DFT results

AgAu2Zn2 in C2/m by r2SCAN meta-GGA => hull distance 26 meV per atom, E_coh per atom 2.70 eV atom⁻¹, Fermi-level density of states 0.23 per eV per atom, γ_band 2.70 mJ/(mol K²), crystallographic density Dx 13.11 g/cm³, spin-orbit-corrected formation energy per atom -0.176 eV atom⁻¹
Ag5In2Mg in I4/mmm by r2SCAN meta-GGA => hull distance 27 meV per atom, E_coh per atom 2.69 eV atom⁻¹, Fermi-level density of states 0.26 per eV per atom, γ_band 4.80 mJ/(mol K²), crystallographic density Dx 8.83 g/cm³
post-perovskite CaO3Pt by r2SCAN meta-GGA => linear CTE α_avg (300 K) 7.043 ppm/K, Grüneisen coefficient at a temperature of 300 K 1.311, heat capacity Cp at 300 K 95.00 J/(mol K), entropy at 298.15 K 89.05 J/(mol K) [experiment: Grüneisen parameter 1.16 (291 K, expansion and compression by neutron powder diffraction)]
A15 Nb3Pb by PBEsol+DMFT => Sommerfeld coefficient γ 21.916 mJ/(mol K²)